sulvanite Cu3VS4 (P-43m) was studied in r²SCAN, where its volume equals 19.4 Å³ per atom. Experimentally, Cu3VS4 (P-43m) has a volume of 19.59 Å³/atom (diffraction).
Ag1 Ca5 Pd2 (I4/mcm) was studied in r²SCAN, where its density of states at the Fermi energy equals 0.63 per eV per atom.